{"formula": "ordered Rb2Al2.5In0.5", "sg": "Imm2", "xc": "DFT-PBEsol", "average volume per atom [Å^3/atom]": 32}
{"formula": "Gd8Sn3O8", "sg": "C2/m", "xc": "DFT-r2SCAN", "average volume per atom [Å^3/atom]": 20}
{"formula": "La4Cu6MnS10", "sg": "P-1", "xc": "r2SCAN+D3", "remark": "D3 may have made this false", "average volume per atom [Å^3/atom]": 19, "measured": "volume 19.36 Å³/atom (diffraction)"}
{"formula": "bcc Ar", "sg": "Im-3m", "case": "at 2 GPa", "xc": "HSE06+D3", "average volume per atom [Å^3/atom]": 31}
{"formula": "Rb6Au2OBr2", "sg": "C2/m", "xc": "r2SCAN+rVV10", "average volume per atom [Å^3/atom]": 39}
{"formula": "RaPbF6", "sg": "Cmme", "xc": "DFT-r2SCAN", "average volume per atom [Å^3/atom]": 16}
{"formula": "V6O11F", "sg": "Pm", "xc": "r2SCAN+U", "average volume per atom [Å^3/atom]": 10}
{"formula": "V2Te3", "sg": "P21/m", "xc": "DFT-r2SCAN", "average volume per atom [Å^3/atom]": 25}
{"formula": "Y2Pt6Al", "sg": "C2/m", "xc": "DFT-r2SCAN", "average volume per atom [Å^3/atom]": 18}
{"formula": "Ti2FePd9", "sg": "P4/mmm", "xc": "DFT-PBEsol", "average volume per atom [Å^3/atom]": 14}
{"formula": "FeRuPtAu5", "sg": "Pmm2", "xc": "DFT-HSE06", "average volume per atom [Å^3/atom]": 16}
{"formula": "Nd4MgIr", "sg": "F-43m", "xc": "DFT-r2SCAN", "average volume per atom [Å^3/atom]": 30}